DFT results

At the DFT (r2SCAN) level, CuAgZn6 (space group Pmm2, #25) shows an incompressibility of 108 GPa.
According to DFT (r2SCAN), CaYCu2 (space group Amm2, #38) has an incompressibility of 52 GPa.
According to DFT (r2SCAN), In2Ga4O9 (space group P-3c1, #165) has an incompressibility of 211 GPa.
According to DFT (r2SCAN), Cu2GaBS4 (space group I-42m, #121) has an incompressibility of 103 GPa.
According to DFT (r2SCAN), La4MnOSe6 (space group P63mc, #186) has an incompressibility of 67 GPa.
When LaCrSb3 (Pbcm) is measured, the bulk modulus is 79.8 GPa (orthorhombic Pbcm, 300 K, synchrotron powder XRD in diamond anvil cell). According to r²SCAN+rVV10, LaCrSb3 (space group Pbcm) has an incompressibility of 67 GPa.
At the DFT (r2SCAN) level, NaSrAs (space group P-62m, #189) shows an incompressibility of 37 GPa.
According to DFT (r2SCAN), Ti2Co3Pt3 (space group Pmmm, #47) has an incompressibility of 215 GPa.
As measured, MnCO3 (R-3c) has a bulk modulus of 108 GPa (compression equation of state). At the vdW-DF-cx level, rhodochrosite (MnCO3) (space group R-3c, #167) shows an incompressibility of 105 GPa.
At the DFT (r2SCAN) level, YMnAl4 (space group Pmma, #51) shows an incompressibility of 89 GPa.
According to DFT-PBEsol, RuCuAl (space group I4mm) has an incompressibility of 189 GPa.
At the DFT (r2SCAN) level, Zr3IrS (space group Cmcm, #63) shows an incompressibility of 140 GPa.
At the DFT (r2SCAN) level, Nb6RhPt (space group Pm-3, #200) shows an incompressibility of 215 GPa.
At the DFT (r2SCAN) level, Sc4In3Al (space group P4/mmm) shows an incompressibility of 74 GPa.
At the DFT (r2SCAN) level, NaLiZn3O4 (space group Cm, #8) shows an incompressibility of 95 GPa.
At the DFT (r2SCAN) level, SrBi2ScO6 (space group R3, #146) shows an incompressibility of 111 GPa.
At the DFT-PBEsol level, CdZn3Se4 (space group I-42m, #121) shows an incompressibility of 62 GPa.
According to DFT-PBEsol, Ti4MoC4 (space group I4/m, #87) has an incompressibility of 236 GPa.
At the DFT (r2SCAN) level, Ca2MgAu4Al3 (space group P-4m2) shows an incompressibility of 80 GPa.
At the DFT (r2SCAN) level, Sr2Rh3PdSn4 (space group P-4m2, #115) shows an incompressibility of 95 GPa.
At the DFT (r2SCAN) level, LaMg14Al (space group Amm2, #38) shows an incompressibility of 39 GPa.
According to r²SCAN+U, Y2NiF8 (space group C2/m, #12) has an incompressibility of 98 GPa.
According to DFT (r2SCAN), ZrCo2Zn20 (space group Fd-3m, #227) has an incompressibility of 116 GPa.
According to DFT (r2SCAN), Zr8C3P2N3 (space group P-3m1, #164) has an incompressibility of 211 GPa.
At the DFT (r2SCAN) level, LaPtSn2 (space group P21/m, #11) shows an incompressibility of 87 GPa.
At the DFT-PBEsol level, La2CoCuO6 (space group R-3, #148) shows an incompressibility of 180 GPa.
At the DFT (r2SCAN) level, LaPdPtAl (space group R3m, #160) shows an incompressibility of 100 GPa.
At the r²SCAN+rVV10 level, SbTeSe4 (space group P2, #3) shows an incompressibility of 20 GPa.
At the DFT (LDA) level, AlB3P2Sb2 (space group Cmm2) shows an incompressibility of 108 GPa.
At the DFT (r2SCAN) level, MgHf3N (space group Cmcm, #63) shows an incompressibility of 123 GPa.
According to PET-MAD-S 1.6 (machine-learned potential), W8Pt (space group I4/mmm, #139) has an incompressibility of 255 GPa.
At the DFT (r2SCAN) level, Sr2RhAgN (space group P4/mmm, #123) shows an incompressibility of 69 GPa.